CeTi2O6 (C2/m): calculated and measured properties

Heat capacity at 300 K: calculated: a learned potential, quasi-harmonic to first order, at constant pressure, on a structure that the potential relaxed and DFT didn't 171.9 J/(K mol CeTi2O6) | expt.: 173 J/(mol K) (heat capacity, 298.15 K, adiabatic calorimetry)